Computed values

Formula & Symmetry & System & expt. & Theory & Remark & Result \\
\hline
orthorhombic La$_2$Co$_5$Ga$_4$ & No. 69 & - & - & r2SCAN & - & energy of formation -0.26 eV/atom \\
rhombohedral Cu$_3$Rh$_3$S$_8$ & No. 166 & - & - & r2SCAN & - & shear modulus 29.4 GPa; Young's modulus 81.0 GPa; Poisson ratio 0.38; density 5.34 g/cm³; hydrostatic bulk modulus 112 GPa; universal anisotropy index 0.09 \\
CaAuInAl & Cmc21 & - & - & r2SCAN & - & quadrupole coupling size (In) 70.6 MHz; highest NQR line (In) 11.4 MHz; field gradient Vzz (Al) 1.79 ×10²¹ V/m²; field gradient's asymmetry (Al) 0.31; quadrupole coupling size (Al) 6.36 MHz; highest NQR line (Al) 1.87 MHz \\
tetragonal germanium(II) sulfide (GeS) & No. 129 & (103) face, terminated by S over Ge, from the bulk band edges & GeS (Pnma): surface electron affinity 4.11 eV (photoemission ionisation energy minus band gap) & HSE06 & - & surface electron affinity 3.67 eV \\
cubic spinel zinc indate & - & - & - & r²SCAN, harmonic & - & top of the phonon spectrum by r2SCAN 596 cm⁻¹; lowest phonon among the waves that double the cell (negative if imaginary) by r2SCAN 72 cm⁻¹; ratio of the lowest phonon gap's upper edge to its lower (1 if there is no gap) by r2SCAN 1.1; root-mean-square displacement of In along one axis at 0 K by r2SCAN 0.0329 Å; mean frequency of In's vibrations by r2SCAN 180 cm⁻¹; mean force constant of In by r2SCAN 288 N/m \\
LaZn/Si (100) metal-semiconductor junction & - & - & - & r2SCAN & - & interface energy -0.52 J/m² \\
tetragonal La$_5$MgCu$_4$ & No. 123 & - & - & r2SCAN & metallic, and in good metals electrons carry most of the heat & bulk over shear modulus 2.58; longitudinal sound speed 3.43 km/s; transverse sound speed 1.73 km/s; mean sound speed 1.94 km/s; Debye temperature 196 K; minimum lattice thermal conductivity 0.44 W/(m K) \\
monoclinic BaBi$_2$Mo$_4$O$_{16}$ & No. 15 & - & - & HSE06 & - & calculated least direct gap 4.06 eV; calculated band gap with spin-orbit coupling 3.74 eV; calculated least direct gap with spin-orbit coupling 3.74 eV \\
SrMg2Au2Ga2 & R-3m & - & - & r2SCAN & - & calculated band gap with spin-orbit coupling 0.00 eV \\
orthorhombic Y$_4$GaSnO & No. 63 & - & - & r2SCAN & - & electrons per atom (filled shells, Y 4d) 1.8; band centre from the Fermi level (filled shells, Y 4d) -2.39 eV; electrons per atom (filled shells, Ga 4s) 1.2; band centre from the Fermi level (filled shells, Ga 4s) -6.19 eV; electrons per atom (filled shells, Ga 4p) 2.7; band centre from the Fermi level (filled shells, Ga 4p) -1.52 eV \\
orthorhombic LuO(NO$_3$) & No. 39 & - & - & r²SCAN+rVV10 & - & bulk over shear modulus 1.52; longitudinal sound speed 3.87 km/s; transverse sound speed 2.29 km/s; mean sound speed 2.54 km/s; Debye temperature 334 K; minimum lattice thermal conductivity 0.92 W/(m K) \\
rhombohedral NaW$_3$C$_2$N$_2$ & No. 160 & (0001) face & - & RPBE & - & adsorption energy of O by RPBE 0.71 eV \\
orthorhombic VCrNiIr & No. 47 & - & - & r2SCAN & - & energy of formation -0.26 eV/atom \\
cubic WFe$_4$Zn & No. 216 & - & - & r2SCAN & - & interband ε2 (3 eV) 21; interband ε2 (5 eV) 12 \\
cubic Li$_6$GeI$_8$ & No. 225 & - & - & r²SCAN+rVV10 & - & field gradient Vzz (Li) 0.00 ×10²¹ V/m²; field gradient Vzz (Ge) 0.00 ×10²¹ V/m² \\
Ca2CoPt3Si4 & P-4m2 & - & - & r2SCAN & - & field gradient Vzz (Ca) 1.11 ×10²¹ V/m²; field gradient's asymmetry (Ca) 0.01; quadrupole coupling size (Ca) 1.09 MHz; highest NQR line (Ca) 0.234 MHz; field gradient Vzz (Co) -3.28 ×10²¹ V/m²; field gradient's asymmetry (Co) 0.00 \\